bismuth chromite [#161] / r2SCAN+U shifted to the HSE06 gap / n_o(589 nm): 2.57 / n (E ∥ c, λ = 589 nm): 2.51
AgIn5Se8 [P-42m], interstitial H / HSE06 / ε(0/+) − E_v: 1.17 eV / E_c − ε(0/+): 0.02 eV
CaBeSbH [P3m1] / r²SCAN / ΔE_f: -0.67 eV/atom
BaPtCl6 [C2/c], Cl vacancy, site 8f at 0.02 0.19 0.95 / HSE06 / ε(0/+) − E_v: 0.98 eV / E_c − ε(0/+): 2.12 eV / ε(−/0) − E_v: 2.60 eV / E_c − ε(−/0): 0.50 eV
MgRuPtGa [#47] / r²SCAN / ε_2^inter(0.5 eV): 22 / ε_2^inter(0.75 eV): 25 / ε_2^inter(1 eV): 25 / ε_2^inter(1.25 eV): 19 / ε_2^inter(1.5 eV): 18 / ε_2^inter(2 eV): 20
rock-salt mercuric sulfide / LAK / cell volume per atom: 22.8 A^3/atom [experiment: HgS (F-43m): volume = 25.05 Å³/atom (diffraction)]
RbKUO4 [#107] / r²SCAN / r²SCAN bandgap excluding SOC: 2.19 eV
monoclinic gallium(III) oxide / r²SCAN / G: 80 GPa / tensile modulus: 208 GPa [experiment: shear modulus = 88 GPa (β, 298 K, Voigt average of measured single-crystal stiffnesses), Young's modulus = 209.3 GPa (single crystal, resonant ultrasound spectroscopy)]
ZnMn4O8 [R-3m] / r2SCAN+U / average Bader volume of Zn: 9.3 Å3 / average Bader volume of Mn: 7.5 Å3 / average Bader volume of O: 13.5 Å3
SrCa2Te3 [#71], F_{Te} center, Wyckoff position 4j (0.5, 0, 0.17) / HSE06 (remark: further charges may be stable) / ε(0/+) − E_v: 2.29 eV / E_c − ε(0/+): 0.04 eV
rhombohedral aluminium carbide [#166], F_{C} center (6-fold site), sublattice concentration 1/21 / r²SCAN / length of lattice vector a: 3.372 Å / lattice parameter c: 24.84 Å / relative variation of the volume per atom: 1.753 %
Mg(0001) contact to ML PbI2 / r2SCAN+rVV10 / W_ad (unrelaxed): 0.193 J/m2 / monolayer–substrate separation: 3.67 Å / contact work function: 3.91 eV / sheet-induced vacuum level shift: -0.0565 eV